{"formula": "h-BN", "case": "uniaxial strain ∥ [11-20]: -1.2%", "expt.": "BN (hexagonal (h-BN), P63/mmc): smallest direct gap 6.4 eV (film, 300 K, photocurrent spectroscopy)", "xc": "LDA", "computed smallest direct gap [eV]": 3.387}